Simulation summary

When C13H17BO3 (P-1) is calculated with hybrid DFT (HSE06), the calculated lowest direct bandgap is 4.22 eV and the calculated energy gap including spin-orbit interaction is 4.21 eV.
We ran DFT (r2SCAN) on Cs3As5O9 (P31m) and found that its calculated lowest direct bandgap is 3.76 eV.
When orthorhombic AgTaO3 (Cmcm) is calculated with GW (G₀W₀@r²SCAN), the calculated lowest direct bandgap is 3.51 eV, the Z_VBM is 0.75, the quasiparticle residue at the bottom of the conduction band is 0.80, the calculated energy gap including spin-orbit interaction is 3.43 eV and the calculated spin-orbit-corrected direct band-gap energy is 3.43 eV.
When CdMoTeO6 (P-421m) is calculated with HSE06+D3 (remark: D3 may have made this false), the calculated lowest direct bandgap is 4.52 eV. As measured, CdMoTeO6 (P-421m) has a band gap of 3.59 eV (tetragonal).
We ran hybrid DFT (HSE06) on Fe4O3F5 (Pc) and found that its calculated lowest direct bandgap is 1.62 eV.
When CsLiPr2S4 (Cmcm) is calculated with hybrid DFT (HSE06) (remark: 4f levels left out), the calculated lowest direct bandgap is 2.68 eV.
We ran hybrid DFT (HSE06) on Cs2Ni2PaS4 (C2/m) and found that its calculated lowest direct bandgap is 0.90 eV and its calculated energy gap including spin-orbit interaction is 0.88 eV.
When Cs2CdZrS4 (Fddd) is calculated with hybrid DFT (HSE06), the calculated lowest direct bandgap is 3.97 eV and the calculated energy gap including spin-orbit interaction is 3.95 eV.
We ran HSE06+D3 on AlSbSe3 (Cmc21) and found that its calculated lowest direct bandgap is 2.04 eV, its calculated density is 4.91 g/cm^3 and its decomposition energy (negative if stable) is 59 meV per atom.
We ran hybrid DFT (HSE06) on Gd4N2SeS2 (C2/m) and found that its calculated lowest direct bandgap is 2.22 eV.
When Ag3TaTe2Se2 (Cmm2) is calculated with r²SCAN+rVV10, the calculated lowest direct bandgap is 1.96 eV and the calculated energy gap including spin-orbit interaction is 1.39 eV.
We ran hybrid DFT (HSE06) on CsNaMnCl6 (P312) and found that its calculated lowest direct bandgap is 2.47 eV.
When CdSbS2Br (C2/m) is calculated with HSE06+D3, the calculated lowest direct bandgap is 2.44 eV, the calculated density is 5.34 g/cm^3 and the decomposition energy (negative if stable) is -16 meV per atom.
We ran r²SCANh on In4Se3 (Pnnm) and found that its calculated lowest direct bandgap is 0.99 eV. As measured, it has a band gap of 0.65 eV.
We ran hybrid DFT (HSE06) on Tl2Cu2Hf3Se8 (C2/m) and found that its calculated lowest direct bandgap is 1.41 eV and its calculated energy gap including spin-orbit interaction is 1.25 eV.
When cubic perovskite barium tin oxide is calculated with PBE0, the calculated lowest direct bandgap is 3.77 eV, the calculated density is 7.22 g/cm^3 and the decomposition energy (negative if stable) is -29 meV per atom. When BaSnO3 (Pm-3m) is measured, the smallest direct gap is 3.1 eV (cubic perovskite, single crystal, optical transmission) and the density is 7.24 g/cm³.
When CaTa2O6 (calcium metatantalate) (Pmn21) is calculated with r²SCANh, the calculated lowest direct bandgap is 4.09 eV, the calculated energy gap including spin-orbit interaction is 3.93 eV, the calculated density is 7.16 g/cm^3 and the decomposition energy (negative if stable) is 69 meV per atom. Experimentally, CaTa2O6 (phase not stated) has a band gap of 4.0 eV.
We ran hybrid DFT (HSE06) on Cu2NiO3 (Pmmn) and found that its calculated lowest direct bandgap is 3.42 eV.
When Ca3CoRhO6 (C2/c) is calculated with r²SCAN+U, the calculated lowest direct bandgap is 0.37 eV.
We ran r²SCAN+rVV10 on C2H6N4O (P21/c) and found that its calculated lowest direct bandgap is 5.07 eV.
When Cs2LiAlBr6 (Fm-3m) is calculated with r²SCAN+rVV10, the calculated lowest direct bandgap is 3.08 eV.
When SrMn2S4 (Fdd2) is calculated with hybrid DFT (HSE06), the calculated lowest direct bandgap is 1.38 eV.
We ran hybrid DFT (HSE06) on NaOH (caustic soda) (P21/m) and found that its calculated lowest direct bandgap is 5.37 eV and its calculated energy gap including spin-orbit interaction is 5.37 eV.
We ran DFT (r2SCAN) on Li2PaNpO6 (R-3) and found that its calculated lowest direct bandgap is 1.03 eV.
We ran hybrid DFT (HSE06) on Tl3Bi2CrS6 (C2/m) and found that its calculated lowest direct bandgap is 1.40 eV.
When Rb2H7P3O9 (P-1) is calculated with hybrid DFT (HSE06), the calculated lowest direct bandgap is 8.13 eV and the calculated energy gap including spin-orbit interaction is 8.12 eV.
We ran hybrid DFT (HSE06) on Rb2NaBr3 (C2/c) and found that its calculated lowest direct bandgap is 5.28 eV, its calculated energy gap including spin-orbit interaction is 5.13 eV and its calculated spin-orbit-corrected direct band-gap energy is 5.13 eV.
When SrMn3(PO4)3 (Imma) is calculated with hybrid DFT (HSE06), the calculated lowest direct bandgap is 1.68 eV.
We ran G₀W₀@PBE on B1 rubidium chloride (r2SCAN+rVV10 optimized structure) and found that its calculated lowest direct bandgap is 8.00 eV. Measurements on it find a band gap of 8.2 eV (rocksalt, 80 K, direct, Γ15(3/2)-Γ1 interband threshold, optical absorption).
When body-centered tetragonal lithium nitridoborate is calculated with hybrid DFT (HSE06), the calculated lowest direct bandgap is 4.51 eV.
When InNbO4 (Cmmm) is calculated with hybrid DFT (HSE06), the calculated lowest direct bandgap is 3.58 eV and the calculated energy gap including spin-orbit interaction is 3.58 eV.
We ran hybrid DFT (HSE06) on AgZn2GaSe4 (I-42m) and found that its calculated lowest direct bandgap is 1.84 eV and its calculated energy gap including spin-orbit interaction is 1.74 eV.